First-principles data

formula & space group & case & expt. & functional & remark & result \\
\hline
K2NaLuF6 & Fm-3m & - & - & r2SCAN & - & principal component of the electric field gradient at the potassium site 0.00 ×10²¹ V/m²; principal component of the electric field gradient at the sodium site 0.00 ×10²¹ V/m²; principal component of the electric field gradient at the lutetium site 0.00 ×10²¹ V/m²; principal component of the electric field gradient at the fluorine site 0.42 ×10²¹ V/m²; quadrupole asymmetry parameter for fluorine 0.00 \\
Ag3SnF7 & Cm, monoclinic & - & - & r2SCAN & - & largest linear electro-optic coefficient 3.87 pm/V; maximum n³r 19.1 pm/V; maximum n³r/ε with ε along the applied field 2.74 pm/V \\
melt-quenched amorphous As-Te-Se (40 at.% Te and 11 at.% Se, balance As) & - & - & - & r2SCAN+rVV10 & a learned potential made the glass & dens. 5.19 g/cm^3 \\
BaCa2Ti3F18 & Immm & - & - & HSE06 & doubtful: it includes the strain energy of another functional's geometry & enthalpy of mixing ΔH_mix from the Fm-3m end members BaTiF6 and CaTiF6 17.23 meV atom⁻¹ \\
Y4CoCr3O12 & P-1, triclinic & - & - & r2SCAN+U & - & r.m.s. amplitude of vibration of chromium parallel to the a axis at 298 K 0.053 Å; RMS atomic displacement (Cr, b axis, 298 K) 0.053 Å; rms thermal displacement of Cr atoms parallel to c at 298 K 0.052 Å; r.m.s. amplitude of vibration of oxygen parallel to the a axis at 298 K 0.070 Å; RMS atomic displacement (O, b axis, 298 K) 0.069 Å; rms thermal displacement of O atoms parallel to c at 298 K 0.071 Å \\
magnesium orthoarsenate (Mg3(AsO4)2) & P21/c, monoclinic & p-type conduction & - & HSE06+SOC & The holes are so heavy that they may hop rather than move in bands, which the calculation assumes & S (300 K, doping 1e+18 cm⁻³) 829 uV/K; S (300 K, doping 1e+19 cm⁻³) 630 uV/K; S (300 K, doping 1e+20 cm⁻³) 432 uV/K; S (300 K, doping 1e+21 cm⁻³) 234 uV/K \\
RbTl2MnS4 & I-42m, tetragonal & - & - & r2SCAN+rVV10 & - & formation enthalpy -0.68 eV/atom \\
wolframite-type ScTaO4 & P2/c & W on Ta's site & - & HSE06 & - & zero-phonon line for hole capture in charge state 0 3.97 eV; relaxation energy E_rel (hole capture, initial charge 0) 1.11 eV; mean phonon energy Eph for capture of a hole by the 0 charge state 87 meV; lower bound on the HR factor for hole capture at charge 0 12.7; classical nonradiative hole-trapping barrier (defect charge 0 before capture) 1.83 eV; emission maximum assuming radiative hole capture by a center of charge 0 2.86 eV \\
NbNiIrGa & I-4m2, tetragonal & - & - & r2SCAN & - & net magnetization 0.25 Bohr magnetons per atom \\
CaBi6V4O20 & P-1, triclinic & - & - & r2SCAN & - & average volume per atom 14.7 A^3/atom \\
CaB3O4(OH)3·H2O & P21/c, monoclinic & - & CaB3H5O8 (P21): volume = 8.30 Å³/atom (diffraction) & r2SCAN & - & average volume per atom 8.2 A^3/atom \\
Ti3W6Co & P4/mmm, tetragonal & (001) facet & - & r2SCAN & - & γ_surf 2.58 J/m2 \\
bismuth oxyselenide (Bi2O2Se) & C2/c, monoclinic & F_O, in the growth that favours it most & - & r2SCAN+rVV10 with HSE06 band edges & - & energy of defect formation with the Fermi level at the gap centre -0.19 eV \\
BaYAgSe3 & Cmcm, orthorhombic & - & - & r2SCAN & - & net magnetization 0.00 Bohr magnetons per atom \\
I-42d SiO2(001)/Fm-3m Ni(100) & - & - & - & r2SCAN+rVV10 & an idealized interface; this method failed its lab check & inverse interfacial capacitance density in the optical limit -4.4 m²/F; ΔEOT (frozen ions) -1.5 Å \\
CaNi2TeO6 & R3, rhombohedral & at 600 K & - & r2SCAN+U & - & ω at 50% κph accumulation (100 nm grains) 79 cm-1; ω at 90% κph accumulation (100 nm grains) 178 cm-1 \\
Mn2Fe3GeSi2 & Cmcm, orthorhombic & - & - & r2SCAN & - & mass per unit volume 6.85 g/cm^3; energy relative to competing phases 41 meV atom⁻¹; E_coh per atom 4.44 eV/atom; density of states at the Fermi level 0.42 per eV per atom \\
Sc8Ag2In & C2/m & - & - & r2SCAN & - & principal component of the electric field gradient at the silver site 5.52 ×10²¹ V/m²; quadrupole asymmetry parameter for silver 0.95; principal component of the electric field gradient at the indium site -3.21 ×10²¹ V/m²; quadrupole asymmetry parameter for indium 0.98; magnitude of the In quadrupole coupling constant 60.0 MHz; highest nuclear quadrupole resonance frequency of indium 9.16 MHz \\
Co5Pd4 & I4/mmm & - & - & PBEsol+DMFT & - & max. long-lived d moment (PM state) 1.728 μ_B; max. instantaneous d moment 1.927 μ_B \\
Sc6P2S3 & C2/m, monoclinic & - & - & r2SCAN & - & stiffness coefficient c46 18.5 GPa \\
Pt8Si2B & C2/m, monoclinic & - & - & r2SCAN & - & formation enthalpy -0.47 eV/atom \\
BaMg2F6 & P4/mmm, tetragonal & - & - & r2SCAN & - & K0 80 GPa \\
SnGe4Si & Cm, monoclinic & - & - & r2SCAN+D3(BJ) & doubtful: it includes the strain energy of another functional's geometry & formation enthalpy 0.05 eV/atom \\
Ba2Pd3Sn & R-3m & - & - & r2SCAN & - & principal component of the electric field gradient at the barium site 6.90 ×10²¹ V/m²; quadrupole asymmetry parameter for barium 0.00; magnitude of the Ba quadrupole coupling constant 39.4 MHz; highest nuclear quadrupole resonance frequency of barium 19.7 MHz; principal component of the electric field gradient at the palladium site -7.78 ×10²¹ V/m²; quadrupole asymmetry parameter for palladium 0.34 \\
NiAgTe & F-43m, cubic & - & - & r2SCAN & - & λep 0.449; electronic MFP λe (T = 300 K) 5.526 nm \\
MoPt4 & I4/m, tetragonal & - & - & r2SCAN & - & modulus of rigidity (G) 116 GPa; elastic modulus 307 GPa; ν 0.32; mass per unit volume 19.2 g/cm^3; inverse volume compressibility 286 GPa; universal elastic anisotropy index 0.45 \\
ordered Mg0.5Zn0.5Zr2 & P4/mmm, tetragonal & - & - & r2SCAN & - & formation enthalpy -0.09 eV/atom \\
PbSbF7 & P-1, triclinic & - & - & r2SCAN+rVV10 & - & highest phonon frequency ω_max 695 cm-1; maximum longitudinal phonon frequency at the Gamma point 695 cm-1; ⟨ωph⟩ 278 cm-1; Debye temperature from the mean phonon frequency 534 K; largest phonon band gap 171 cm-1; zero-point vibrational energy 51.8 meV atom⁻¹ \\
lead titanium oxide (PbTiO3) & P21/m, monoclinic & at 300 K & - & r2SCAN & - & third-order anharmonic force in classically sampled thermal configurations as a percent of the harmonic force 15; percent of heat-carrying phonon scattering due to four-phonon processes 17; wave-like tunneling share of κL in percent 16 \\
YNbRh2Sb2 & Pmn21, orthorhombic & negative charge carriers (e⁻) & - & HSE06+SOC & - & S (600 K, doping 1e+18 cm⁻³) -616 uV/K; S (600 K, doping 1e+19 cm⁻³) -420 uV/K; S (600 K, doping 1e+20 cm⁻³) -237 uV/K; S (600 K, doping 1e+21 cm⁻³) -107 uV/K \\
Y3AlS6 & Cmc21, orthorhombic & - & - & HSE06 & - & calculated electronic band gap 3.19 eV \\
C7H13CoN6 & P21/m, monoclinic & - & - & r2SCAN+rVV10 & - & energy separation between the two highest valence bands 0.00 eV \\